Computed values

1. Fe$_{3}$Ni$_{5}$ (R-3m, no. 166), (0001) in-plane biaxial strain of -1.6%: r2SCAN meta-GGA electronic density of states near the Fermi level (within about 0.2 eV) 0.762 states/eV per atom, electron spin polarization in an energy window around E$_{F}$ -63.86 %, maximum local spin moment 2.873 μB, energy relative to the unstrained structure 7.425 meV atom⁻¹, mean in-plane stress σ$_{∥}$ (positive = tensile) -7.022 GPa
2. C$_{7}$H$_{12}$O$_{4}$ (P-1, no. 2): r2SCAN+rVV10 shifted to the HSE06 gap refractive index n at 47° from [010] (λ = 589 nm) 1.54, refractive index at 32° from [001] at a wavelength of 589 nm 1.63, refractive index at 589 nm in a direction 29° from the a axis 1.64
3. PdVF$_{6}$ (P-1, no. 2), at T = 300 K: r2SCAN+U cubic-to-harmonic force ratio in percent at classical thermal displacements 21, percentage of the inverse lifetime of heat-carrying phonons due to four-phonon collisions 12, percent of lattice heat conduction due to interband phonon tunneling 5
4. a-CoTiZrHf (atomic ratio Co:Ti:Zr:Hf = 61:18:11:10): r2SCAN meta-GGA (remark: a learned potential made the glass) ρ 8.634 g/cm³, mean coordination number (MCN) 12.35, average bond distance 2.704 Å, energy of formation -0.107 eV per atom
5. calcium hexafluorotitanate (CaTiF$_{6}$) (Fm-3m, no. 225), (1 1 0) facet, terminated by 2 F over CaTiF$_{2}$, from the bulk band edges: HSE06 hybrid DFT surface EA 3.97 eV
6. NaHoWO$_{4}$(SeO$_{4}$) (I-4, no. 82): r2SCAN meta-GGA m$_{h}$ (∥ ab) 4.7 m0, c-axis hole effective mass 19 m0
7. Ca$_{3}$C$_{3}$Se (P1, no. 1): r2SCAN shifted to the HSE06 gap static index of refraction (electronic only) 2.50, optical permittivity ε$_{opt}$ 6.24, refractive index n (λ = 589 nm) 2.96, long-wavelength refractive-index anisotropy 0.642, birefringence at 589 nm 1.287, direct absorption edge (α = 1 μm⁻¹) 2.04 eV
8. AuCuIn (I4mm): LAK electronic density of states near the Fermi level (within about 0.4 eV) 0.277 states/eV per atom
9. CsKNaBP$_{2}$ (P4/nmm, no. 129): r2SCAN meta-GGA bulk modulus B$_{0}$ 21 GPa
10. titanium dioxide (TiO$_{2}$) (I4$_{1}$/amd, no. 141), Cu hopping between interstitial positions, anatase, q=+2, unpaired electrons: 1: HSE06 hybrid DFT E$_{mig}$ for 3D diffusion 0.96 eV
11. BaGa$_{2}$Ge$_{2}$O$_{8}$ (P2$_{1}$/c, no. 14): HSE06 hybrid DFT mean atomic volume 15.9 Å³ per atom [experiment: volume = 15.61 Å³/atom (diffraction)]
12. K$_{3}$Sc$_{3}$HfSe$_{8}$ (R-3m, no. 166): r2SCAN+rVV10 V$_{zz}$ at the K nucleus -2.02 ×10²¹ V/m², EFG asymmetry parameter η at the K site 0.48, size of the K NMR quadrupolar coupling C$_{Q}$ 2.95 MHz, highest-frequency K NQR line 1.53 MHz, V$_{zz}$ at the Sc nucleus -0.31 ×10²¹ V/m², EFG asymmetry parameter η at the Sc site 0.52
13. Ni$_{2}$Te$_{3}$ (R-3m, no. 166): r2SCAN+rVV10 calculated E$_{g}$ 0.00 eV
14. orthorhombic barium metaniobate (C222$_{1}$, no. 20), at T = 300 K: r2SCAN meta-GGA lattice contribution to the thermal conductivity parallel to a 2.3 W/(m K), κ$_{lat}$ (b axis) 1.8 W/(m K), c-axis phonon thermal conductivity k$_{ph}$ 1.8 W/(m K)
15. Y2SiO5 (P21/c), interstitial Si, in the growth that favours it most: r2SCAN with HSE06 band edges (remark: further charges may be stable) energy of defect formation with the Fermi level at the gap centre 2.72 eV
16. NaGe$_{3}$P$_{3}$ (Pmc2$_{1}$, no. 26): r2SCAN+rVV10 E$_{f}$ -0.21 eV per atom
17. Ba2LaZn2TaO8 (P4/mmm): r2SCAN+SOC (remark: The undoped crystal's own electrons and holes change the coefficient by 10 μV/K or more up to 10¹⁸ per cm³ at 300 K, up to 10¹⁹ at 600 K and up to 10²⁰ at 900 K, and the second set's often at heavier doping and lower temperature too. Those values, of which some even have their sign reversed, hang on the gap, and on giving electrons and holes the same relaxation time. r2SCAN usually makes a gap too narrow. HSE06 gives these bands a gap of 1.27 eV) relaxation-time-normalized electrical conductivity of the undoped crystal at 300 K 0.025 ×10¹⁸ per Ω m s, relaxation-time-normalized electrical conductivity of the undoped crystal at 600 K 0.62 ×10¹⁸ per Ω m s, relaxation-time-normalized electrical conductivity of the undoped crystal at 900 K 2.1 ×10¹⁸ per Ω m s
18. Y$_{4}$Pt$_{4}$GaSn$_{5}$ (P1, no. 1): PET-MAD-S 1.6 (machine-learned potential) bulk modulus B$_{0}$ 98 GPa
19. LiSrBS$_{3}$ (Pnma, no. 62), holes: HSE06+SOC Seebeck coefficient at 600 K and a carrier concentration of 1e+18 cm⁻³ 750 μV K⁻¹, Seebeck coefficient at 600 K and a carrier concentration of 1e+19 cm⁻³ 552 μV K⁻¹, Seebeck coefficient at 600 K and a carrier concentration of 1e+20 cm⁻³ 354 μV K⁻¹, Seebeck coefficient at 600 K and a carrier concentration of 1e+21 cm⁻³ 161 μV K⁻¹
20. SrSi(AsO$_{4}$)$_{2}$ (C2/m, no. 12): r2SCAN meta-GGA calculated E$_{g}$ 4.30 eV
21. FeCo$_{5}$Ge$_{2}$ (P4/mmm, no. 123): r2SCAN meta-GGA shear modulus μ 94 GPa, Young's modulus 241 GPa
22. ZrTi$_{2}$N$_{3}$ (P4/nmm, no. 129): mBEEF mean atomic volume 10.4 Å³ per atom
23. IGZO (InGaZnO$_{4}$) (P2/m, no. 10), N incorporated on the O sublattice neighboring interstitial H, alloy with ordered site occupancy: HSE06 hybrid DFT total magnetization for charge state q = 0 0 μB
24. ScTaO4 (I-4m2): r2SCAN meta-GGA ε$_{s}$ 33.7
25. YNb$_{3}$S$_{6}$ (P6$_{3}$/mcm, no. 193): r2SCAN+SOC (remark: The undoped crystal's own electrons and holes change the coefficient by 10 μV/K or more up to 10¹⁸ per cm³ at 600 K and up to 10¹⁹ at 900 K, and the second set's often at heavier doping and lower temperature too. Those values hang on the gap, and on giving electrons and holes the same relaxation time. r2SCAN usually makes a gap too narrow. HSE06 gives these bands a gap of 0.85 eV) relaxation-time-normalized electrical conductivity of the undoped crystal at 300 K 8.1e-05 ×10¹⁸ per Ω m s, relaxation-time-normalized electrical conductivity of the undoped crystal at 600 K 0.033 ×10¹⁸ per Ω m s, relaxation-time-normalized electrical conductivity of the undoped crystal at 900 K 0.31 ×10¹⁸ per Ω m s
26. Ag$_{2}$CuAlTe$_{4}$ (I-4, no. 82): r2SCAN+rVV10 reflectance trough wavelength 600 nm, reflectivity at the dip wavelength 4 %
27. CrV2MoN4 (P3m1), P3m1 order with 9% unlike pairs: PBEsol+DMFT long-time d-shell moment in the paramagnet (maximum over sites) 0.355 μB, max. d-shell μ$_{inst}$ 1.925 μB, quasiparticle mass enhancement 1.321
28. AgInGa$_{4}$Te$_{8}$ (C2, no. 5): HSE06 hybrid DFT calculated largest spacing between adjacent energy levels near the Fermi level 0.929 eV, calculated E$_{LUMO}$ − E$_{HOMO}$ 0.929 eV
29. CuMgP$_{2}$O$_{7}$ (P-1, no. 2): r2SCAN meta-GGA electron band mass 17.00 m0
30. Li$_{4}$InRh$_{3}$O$_{8}$ (R-3m, no. 166): r2SCAN shifted to the HSE06 gap direct absorption edge (α = 1 μm⁻¹) 3.48 eV, calculated onset energy in excess of the band gap E$_{g}$ 0.19 eV, direct absorption edge (α = 10 μm⁻¹) 3.73 eV, direct contribution to the absorption coefficient at 589 nm 0.00 per μm, ideal solar cell efficiency for a 0.5 μm thick absorber with direct absorption only 1.4 %
31. Ba2PtNiS6 (Fm-3m), at 1 GPa: PBEsol+DMFT calculated E$_{g}$ 0.00 eV
32. Sc$_{2}$RuRh (P4/mmm, no. 123): r2SCAN meta-GGA reflectance (λ = 450 nm) 37 %, reflectance (λ = 550 nm) 40 %, reflectance (λ = 633 nm) 45 %, reflectance (λ = 650 nm) 46 %